First-principles data

1. Li2HCl (space group R-3m): WC orientationally averaged effective hole mass (harmonic average) 0.778 m_0
2. Zr₃TiFe₈ (space group No. 160): r2SCAN magnetisation μ0M 0.94 T, spin polarisation at the Fermi level 4 %
3. TaSnS3Se (space group Pm): rev-vdW-DF2 formation enthalpy -0.74 eV atom⁻¹
4. Nb₃Pd, (010) film, thickness ≈ 9 Å, indexed as {110} in the underlying cubic cell, Cr substituted for the outermost Nb: HSE06 (remark: doubtful: the run may have ended in a false, metastable or unconverged electronic or spin state) electronic DOS in a window of about ±0.2 eV centered on the Fermi energy 0.625 states/eV per atom, degree of spin polarisation around EF 23.28 %, highest spin magnetic moment among all atomic sites 3.865 μ_B
5. Na4SrSb2 (space group R-3m): HSE06+D3 net magnetic moment μ 0.00 μB per atom
6. Hf2HgC (space group R-3m): r2SCAN theoretical electronic band gap 0.00 eV
7. Be₂Si (space group No. 225): r2SCAN (remark: without LO-TO splitting) highest optical phonon frequency at Γ 453 cm-1
8. FrLi₂Al₆Sb₃Te₆ (space group No. 115), (001) surface plane: band alignment in G0W0 (on r2SCAN's bands) surface quasiparticle ionisation energy (IE) from G_0W_0 2.65 eV, G0W0 electron affinity of the most stable surface 0.33 eV
9. SrZrV2O8 (space group P-3m1), electrons: r2SCAN+SOC S at carrier concentration 1e+18 cm⁻³ and T = 600 K -700 μV K⁻¹, S at carrier concentration 1e+19 cm⁻³ and T = 600 K -502 μV K⁻¹, S at carrier concentration 1e+20 cm⁻³ and T = 600 K -308 μV K⁻¹, S at carrier concentration 1e+21 cm⁻³ and T = 600 K -135 μV K⁻¹
10. WCrCo₂ (space group No. 123): r2SCAN+SOC local orbital moment on Cr for spin quantisation along the c axis -0.034 μ_B
11. P-4m2 Ga2AsP(100) [zincblende (110)] on I-42d CuGaS2(101): r2SCAN+rVV10 separation work 0.770 J m-2, closest atomic contact across the interface 2.15 Å, interface dipole -0.347 eV
12. Y₁₁Nb₃O₂₄ (space group No. 1): HSE06 theoretical electronic band gap 4.81 eV
13. Ag2PaSbO6 (space group R3): r2SCAN volume 14.6 Å^3/atom
14. Na₃Ce₂USe₆ (space group No. 12): r2SCAN+rVV10 net magnetic moment μ 0.42 μB per atom
15. AlSiTe3 (space group P-31m), (0001) surface: r2SCAN+rVV10 surface IP 5.60 eV
16. aluminum chloride (AlCl₃) (space group No. 12): RPBE cell parameter a 6.127 Å, unit-cell parameter b 10.611 Å, unit-cell edge length c 7.490 Å, angle β between lattice vectors a and c 104.92 degrees [measured: a = 5.914, b = 10.234, c = 6.148 Å (diffraction structure refinement, on the paper's own axes)]